Within r²SCAN+U, VHP2O7 in P21, #4 is found to have an energy above the convex hull of 21 meV/atom and a theoretical density of 2.90 g/cc.
Within HSE06, CoN2F2 in P-3m1, #164 is found to have a calculated Eg of 5.20 eV.
Within r²SCAN+D4, Ge2SiAs in R-3m, #166 is found to have a lattice thermal conductivity along the a axis at 300 K from the Boltzmann transport equation with r2SCAN of 37.29 W m⁻¹ K⁻¹, a lattice thermal conductivity along the b axis at 300 K (BTE, r2SCAN) of 37.29 W m⁻¹ K⁻¹, a κL along c at 300 K (r2SCAN-BTE) of 3.81 W m⁻¹ K⁻¹, a four-phonon scattering rate of heat-carrying phonons normalized to their total rate at 300 K (Boltzmann equation, r2SCAN functional) of 5.8 %, a Λ50 at 300 K (phonon BTE, r2SCAN) of 96.4 nm and a r2SCAN-BTE orientationally averaged lattice thermal conductivity at 300 K in the isotopically pure limit of 29.47 W m⁻¹ K⁻¹.
Ni5Sn in R32, #155 was studied in MACE-MPA-0 (machine-learned potential), where its V/N equals 12.3 A^3/atom.
Within r²SCAN+U, Fe5Sn(PO4)6 in R3, #146 is found to have a 15 component of the elastic stiffness tensor in Voigt notation of 8.6 GPa.
SnS2 in R-3m, #166 (at 600 K) was studied in r²SCAN+rVV10, where its ω at 50% κph accumulation (100 nm grains) equals 76 1/cm and its ω at 90% κph accumulation (100 nm grains) equals 157 1/cm.
Mobile electrons in Bi2AsS2 in C2/m, #12 was studied in HSE06+SOC, where its maximum S²σ/τ at 900 K for abs(S) ≥ 100 μV/K equals 27 ×10¹⁰ W/(m K² s).
Within r2SCAN, BaCuTe2S4 in I-42m, #121 is found to have a number of 5p electrons per barium atom in filled states of 6.0, a Ba 5p-band center vs. EF (occupied states) of -12.87 eV, a number of 3d electrons per copper atom in filled states of 9.7, a Cu 3d-band center vs. EF (occupied states) of -1.88 eV, a number of 5s electrons per tellurium atom in filled states of 1.9 and a Te 5s-band center vs. EF (occupied states) of -11.26 eV.
LiIn2S3Br in R-3m, #166 was studied in HSE06, where its calculated Eg equals 2.72 eV.
Within r2SCAN, FeNi in Pnma, #62 is found to have a calculated Eg of 0.00 eV.
Within r²SCAN+U, SrFe2O4 in P21/c, #14 is found to have a first-order pressure coefficient of the electronic gap of -6.8 meV/GPa, a calculated slope of Eg versus the natural logarithm of volume of 0.55 eV, a calculated direct band gap deformation potential ∂Eg,dir/∂ln V of 0.39 eV, a slope of ln(magnetic moment) vs. ln(volume) of 0.08 and a bulk modulus of 80.5 GPa.
Ti4Fe7Ge6 in Im-3m, #229 was studied in r2SCAN, where its average Bader volume per Ti atom equals 10.3 Å³, its average Bader volume per Fe atom equals 12.8 Å³ and its average Bader volume per Ge atom equals 17.0 Å³.
CdSb2 in I4122, #98 (at 300 K) was studied in r²SCAN+rVV10, where its κL ∥ a (within one 100 nm grain) equals 0.81 W m⁻¹ K⁻¹, its κL along b in a single 100 nm grain equals 0.81 W m⁻¹ K⁻¹ and its intragranular κ_lat along the c axis (grain size 100 nm) equals 1.8 W m⁻¹ K⁻¹.
CsHg2PuCl8 in P-1 was studied in r²SCAN+rVV10, where its E_f equals -1.60 eV atom⁻¹.
Rb2Cd2O3 in P21/c, #14 was studied in r²SCAN+SOC, where its SOC-induced valence-band spin splitting equals 0.00 meV, its valence-band linear Rashba/Dresselhaus spin-splitting coefficient equals 0.00 eV Å, its CB spin splitting equals 0.00 meV and its CB spin-splitting coefficient α equals 0.00 eV Å.
Within r2SCAN, Sc4AlC2Bi in P-6m2, #187 is found to have a lightness in the CIE L*a*b* color space of 75, an a* coordinate in CIELAB color space of -2, a colour coordinate b* of 8 and a C* value in CIELAB color space of 9.
largely disordered IrMg on an Al2O3 substrate, with 4.5 O/nm² at the interface was studied in r²SCAN with HSE06 band edges (remark: a learned potential made the glass; doubtful), where its φBp equals 4.574 eV.
Within HSE06+SOC, mobile electrons in Ba2OsH6 in Fm-3m, #225 is found to have a thermoelectric power (TEP) at 600 K with doping of 1e+18 per cubic centimetre of -762 μV/K, a thermoelectric power (TEP) at 600 K with doping of 1e+19 per cubic centimetre of -564 μV/K, a thermoelectric power (TEP) at 600 K with doping of 1e+20 per cubic centimetre of -365 μV/K and a thermoelectric power (TEP) at 600 K with doping of 1e+21 per cubic centimetre of -163 μV/K.
ilmenite-type MgTiO3 was studied in PBE0, where its V/N equals 10.2 A^3/atom. Measurements on it find a volume of 10.25 Å³/atom (diffraction).
C14H15NOS in Pc, #7 was studied in r²SCAN+rVV10, where its Pugh ratio (K/G) equals 2.45, its vl equals 3.81 km s⁻¹, its S-wave velocity VS equals 1.96 km s⁻¹, its mean sound speed equals 2.20 km s⁻¹, its Debye temperature (ΘD) equals 310 K and its minimum phonon thermal conductivity equals 0.97 W m⁻¹ K⁻¹.
The Co_Si defect in Cu2SiS3 in Cmc21, #36 (16.7% Co) was studied in HSE06, where its largest local magnetic moment (spin contribution) equals 2.186 μ_B.
Within r²SCAN+rVV10, Pt2Te3 in R-3m, #166 (at 600 K) is found to have a percentage ratio of third-order to harmonic forces under classical thermal sampling of 25, a 100 × τ_4ph⁻¹/τ_total⁻¹ for heat-carrying modes of 12 and a Wigner coherence term as a percentage of total κL of 3.
Within r²SCAN+rVV10, a-Si0.66Al0.34O0.822N0.672 (remark: a learned potential made the glass) is found to have a Cahill-Pohl lower limit to the thermal conductivity at 300 K of 1.4 W m⁻¹ K⁻¹, a Cahill–Pohl κ_min(T → ∞) of 2.0 W m⁻¹ K⁻¹, a longitudinal wave velocity of 8.47 km s⁻¹ and a shear-wave velocity VS of 4.83 km s⁻¹.
Within r²SCAN+rVV10, C9H10ClN3O5Ru in P-1, #2 is found to have a m*h,b of 3.6 mₑ.
Within LDA, YAg2 in I4/mmm is found to have a lattice parameter a of 3.631 Å and a c-axis length of 8.992 Å. Experiment gives YAg2 (I4/mmm) a = 3.701, c = 9.201 Å (MoSi2 type).
Lu5Y11O24 in P1, #1 was studied in r2SCAN (remark: signs depend on the cell's orientation), where its lattice contribution to the linear electro-optic coefficient r31 equals -0.11 pm/V, its lattice contribution to the linear electro-optic coefficient r21 equals -0.07 pm/V, its lattice contribution to the linear electro-optic coefficient r32 equals -0.07 pm/V, its lattice contribution to the linear electro-optic coefficient r62 equals -0.04 pm/V, its lattice contribution to the linear electro-optic coefficient r53 equals -0.02 pm/V and its lattice contribution to the linear electro-optic coefficient r22 equals 0.04 pm/V.
BaTeSe2 in P4mm, #99 was studied in WC, where its lowest Γ-point phonon frequency excluding acoustic modes (imaginary reported as negative) equals 43.13 1/cm.
Within r²SCAN with HSE06 band edges, Mn on Y's site in scheelite-type YVO4 in I41/a is found to have a no. of unpaired electrons for defect charge +4 of 0.00, a no. of unpaired electrons for defect charge +1 of 3, a no. of unpaired electrons for defect charge 0 of 4 and a no. of unpaired electrons for defect charge -1 of 5.
C14H8AgN3O3 in P-1, #2 was studied in r²SCAN+rVV10, where its energy above the convex hull equals 514 meV/atom, its cohesive energy (E_coh) equals 5.15 eV atom⁻¹ and its theoretical density equals 1.96 g/cc.
Co3Al(11-20) in P-6m2, #187 (6.4 Å film) was studied in PBEsol+DMFT, where its maximum dynamically screened moment of a d shell in the paramagnetic state equals 1.454 μ_B, its maximum instantaneous local moment of a d shell equals 1.823 μ_B and its quasiparticle mass enhancement 1/Z equals 2.768.
Within r²SCANh, CaMg7Zn24O32 in P1, #1 is found to have an E_f of -1.97 eV atom⁻¹.
Within HSE06, CuHTe in P-1 is found to have a calculated band gap with SOC of 0.00 eV.